Computed values

r2SCAN meta-GGA gives LaFeNi2 (R-3m) an average volume per atom of 17.8 Å³ per atom. r2SCAN meta-GGA predicts that NdCu4Ag (F-43m) has an average volume per atom of 15.4 Å³ per atom. DFT (PBEsol) predicts that V3Mn6ZnCd2 (Cmmm) (remark: doubtful) has an average volume per atom of 13.1 Å³ per atom. r2SCAN meta-GGA gives Zr4GaGeC2 (P-6m2) an average volume per atom of 16.8 Å³ per atom. PET-OMAD-S (machine-learned potential) gives In2AlP3 (C2/m) an average volume per atom of 19.2 Å³ per atom. r²SCAN+rVV10 gives Rb3In2As2 (Immm) an average volume per atom of 35.8 Å³ per atom. DFT (PBEsol) predicts that TlHF2 (R-3m) (+0.5% uniaxial strain along [0001]) has an average volume per atom of 19.3 Å³ per atom. SevenNet-0 (machine-learned potential) predicts that KLi2AcBi2 (P-3m1) has an average volume per atom of 32.3 Å³ per atom. r²SCAN+rVV10 predicts that rock-salt AgCl (Fm-3m) has an average volume per atom of 20.8 Å³ per atom. As measured, AgCl (Fm-3m) has a volume of 21.33 Å³/atom (diffraction). PET-OMat-S (machine-learned potential) predicts that ordered NbAs0.4P0.6 (P-6m2) has an average volume per atom of 16.8 Å³ per atom. r2SCAN meta-GGA gives HfTiMoNi (F-43m) an average volume per atom of 15.6 Å³ per atom. r2SCAN meta-GGA gives Nb2SnB (P63/mmc) an average volume per atom of 16.4 Å³ per atom.